formula	symmetry	case	functional	cell volume per atom [Å3/atom]	observed
RbZnScTe3	Cmcm, no. 63	-	r²SCAN+rVV10	31.9	-
Mg8PdBi2	C2/m, no. 12	-	DFT-r2SCAN	24.4	-
PdAu5Cu4	Cmmm, no. 65	-	DFT-PBEsol	14.5	-
Nb6NiRu	I4/mmm, no. 139	-	DFT-r2SCAN	16.6	-
RbCeScCl6	C2/c	-	r²SCAN+U	33.9	-
TiNb5	Cmmm, no. 65	-	DFT-r2SCAN	17.8	-
Cs2RbCd2Br7	I4/mmm, no. 139	-	r²SCAN+rVV10	35.4	-
GeZrO3	R3m, no. 160	-	r²SCAN-L	14.4	-
ordered Mg0.25Hg0.75Te	Amm2, no. 38	-	BEEF-vdW	37.4	-
Tl2PdCl3Br	Amm2, no. 38	+0.8% [001] uniaxial strain	MACE-MPA-0 (machine-learned potential)	35.0	-
C28H30O2S2	P-1, no. 2	external pressure of 1 GPa	r²SCAN+D3(BJ)	8.6	C28H30O2S2 (P-1) at ambient pressure: volume 9.95 Å³/atom (293 K, diffraction)
Mn5Co	Cmmm	-	MEAM (force field)	12.1	-